YTaON2 in Pnma | r²SCAN | mean Y Bader volume 12.5 Å³ | mean Ta Bader volume 9.5 Å³ | mean O Bader volume 12.0 Å³ | mean N Bader volume 13.6 Å³
MgAg$_9$In$_2$ in P4/mmm | r²SCAN | intraband plasma frequency 7.30 eV | rms band velocity at the Fermi level 11.6 ×10⁵ m/s | product of electrical resistivity ρ and carrier mean free path λ 11.2 ×10⁻¹⁶ Ω m² | minimum plasma frequency 6.36 eV | ħω_p (max) 7.73 eV | ρλ product along the best axis 10.2 ×10⁻¹⁶ Ω m²
Ba$_2$MgZn$_4$Sn$_3$ in P-4m2 | r²SCAN | ε″ (interband, 3 eV) 19 | ε″ (interband, 5 eV) 5.5
Ca$_2$ScGaS$_5$ in Cmc2$_1$ | r²SCAN | m$_e$* (DOS) 0.78 m_0 | effective density of states for electrons at T = 300 K 1.7e+19 cm⁻³ | CB1–CB2 separation 0.35 eV | hole effective mass 1.2 m_0 | m$_{dh}$* 1.2 m_0 | N$_V$ (300 K) 3.2e+19 cm⁻³
Ba$_7$Sr$_5$Mo$_4$N$_{16}$ in P2$_1$, phosphorus atom occupying a molybdenum lattice site (PMo) | the study of a defect (r2SCAN, against HSE06's band edges) | ΔH$_f$ of the defect at E$_F$ = E$_{VBM}$ + E$_g$/2 in its most favorable growth limit 0.38 eV
Y$_2$Rh$_2$Al in Immm | r²SCAN | elastic stiffness C11 175 GPa | elastic stiffness C12 89.2 GPa | elastic stiffness C13 97.8 GPa | elastic stiffness C22 195 GPa | elastic stiffness C23 51.0 GPa | elastic stiffness C33 166 GPa
Ti$_6$FeNi$_5$ in P2/m | r²SCAN | worst-axis resistivity scaling figure of merit ρ$_0$ × λ 19.3 ×10⁻¹⁶ Ω m² | current spin polarization -37 %
Ba$_2$SrSeO$_6$ in Fm-3m, calculated at 300 K | r²SCAN | 3rd-order/2nd-order force ratio in percent for thermal displacements with classical statistics 12 | percentage contribution of four-phonon processes to the scattering of heat-carrying phonons 25 | percent of lattice heat conduction due to interband phonon tunneling 7
Y$_2$Co$_{14}$Ga$_3$ in R3m | r²SCAN | EFG V$_{zz}$ (Ga) -6.17 ×10²¹ V/m² | EFG asymmetry parameter η at the Ga site 0.22 | abs(C$_Q$) for Ga 25.5 MHz | highest NQR transition frequency for Ga 12.8 MHz
PtNi4Cu4 in I4/mmm, (100) surface, 15.2 Å film | HSE06 | net spin moment 0.42 μB per atom
Ba2Ag4SnSb3 in P-4m2 | r2SCAN+rVV10 | Ba 5p orbital occupancy per atom 6.0 | centroid of the occupied Ba 5p PDOS (E$_F$ = 0) -13.66 eV | Ag 4d orbital occupancy per atom 9.8 | centroid of the occupied Ag 4d PDOS (E$_F$ = 0) -4.90 eV | Sn 5s orbital occupancy per atom 1.7 | centroid of the occupied Sn 5s PDOS (E$_F$ = 0) -6.89 eV
K$_2$NaCeF$_8$ in I-4m2 | r²SCAN | magnetic Curie temperature 49 K | mean-field transition temperature T$_{MF}$ 131 K | paramagnetic Curie–Weiss temperature 131 K | bandwidth of spin-wave excitations 1180 meV
SiC in P3m1, Ni substituting for Si (site 5 of 5), 1 in 35 | r2SCAN+rVV10 | total magnetic moment per cell 2 μB | maximum local spin moment 1.030 μB
VNiGa$_2$ in P4/mmm | HSE06 | stiffness matrix element C13 146.7 GPa | stiffness matrix element C33 209.0 GPa | stiffness matrix element C44 108.2 GPa | Poisson's ratio from the Hill-averaged bulk and shear moduli 0.308 | longitudinal sound velocity v$_l$ (polycrystalline) 5.779 km/s | v$_t$ (polycrystal) 3.041 km/s
Eu$_4$Cl$_9$ in C2/c | r2SCAN+rVV10 | theoretical band-gap energy 0.00 eV
M'-YbTaO$_4$ | r²SCAN | Yb 5d orbital occupancy per atom 1.1 | occupied Yb 5d band center relative to the valence band maximum -3.33 eV | Yb 4f orbital occupancy per atom 13 | occupied Yb 4f band center relative to the valence band maximum -1.30 eV | Ta 5d orbital occupancy per atom 2.3 | occupied Ta 5d band center relative to the valence band maximum -3.89 eV
spinel MgIn$_2$S$_4$ (100) covered by orthorhombic MgGeN$_2$ (010) | r2SCAN+rVV10 with HSE06 band edges | band offset VBM(MgGeN$_2$) − VBM(MgIn$_2$S$_4$) 0.00 eV | band offset CBM(MgGeN$_2$) − CBM(MgIn$_2$S$_4$) 1.44 eV
Pa$_4$PuO$_{10}$ in R-3m | r²SCAN | theoretical E$_g$ (insulating spin channel) 4.16 eV
K6BeSi8 in Pa-3 | r²SCAN | theoretical density 1.61 g cm⁻³ | formation energy ΔE$_{cp}$ relative to the most competing phases 58 meV/atom | cohesive energy (E$_{coh}$) 3.14 eV per atom
In5GaP6 in C2/m | PBEsol | formation energy -0.02 eV per atom
Mg4ZnCdS6 in C2/m, at 15 GPa | PBEsol | softest optical mode frequency at q = 0 (negative if unstable) 85.93 1/cm | mean high-frequency relative permittivity 6.673 | polarization-averaged long-wavelength refractive index 2.583
BaCaAu in Pbca | r²SCAN | N_5d(E$_F$) of Ba in states/(eV·Ba atom) 1.13 | N_3d(E$_F$) of Ca in states/(eV·Ca atom) 0.53 | N_5d(E$_F$) of Au in states/(eV·Au atom) 0.038
Cs$_2$Mo$_3$O$_{10}$ in C2/c | r²SCAN | formation energy -2.22 eV per atom [experimental value: formation enthalpy = -3075 kJ/mol (monoclinic, powder, 298.15 K, solution calorimetry)]
TeSe in P1 | r²SCAN (remark: doubtful: it relaxed to a cell whose proportions differ from the given one's by over 8%) | θ$_D$ from the mean sound velocity 139.9 K
ScZn5 in C2/m | r²SCAN | N_3d(E$_F$) of Sc in states/(eV·Sc atom) 0.92 | N_3d(E$_F$) of Zn in states/(eV·Zn atom) 0.008
MgHgTe$_2$ in Pmn2$_1$, electrons as charge carriers | r2SCAN + SOC | maximum S²σ/τ at 300 K 1.3 ×10¹⁰ W/(m K² s) | maximum S²σ/τ at 600 K 3.4 ×10¹⁰ W/(m K² s) | maximum S²σ/τ at 900 K 8.3 ×10¹⁰ W/(m K² s)
ZrSn2O6 in P-31m | vdW-DF3-opt1 (remark: without LO-TO splitting) | highest phonon wavenumber at q = 0 (without LO–TO splitting) 696 1/cm
MgMn3I8 in R-3m | r2SCAN+U+rVV10 | paramagnetic Curie–Weiss temperature -1.3 K
Ga$_2$Al$_5$P$_4$Sb$_3$ in R3m | HSE06 | m$_e$* 0.16 m_0
monoclinic Cs2US2Br4 in C2/m | r2SCAN shifted to the HSE06 gap + SOC | principal refractive index at 589 nm (axis inclined 28° to c) 2.07 | refractive index at 589 nm for light polarized along b 2.08 | real part of the refractive index at 589 nm with the electric field 30° off the a axis 2.32
Cd3GeO4 in P1 | PBEsol | median optical excitation energy 4.585 eV | hole effective mass (harmonic mean over directions) 0.538 m_0
CaNa$_2$S$_2$ in P-3m1 | rev-vdW-DF2 | formation energy -1.59 eV per atom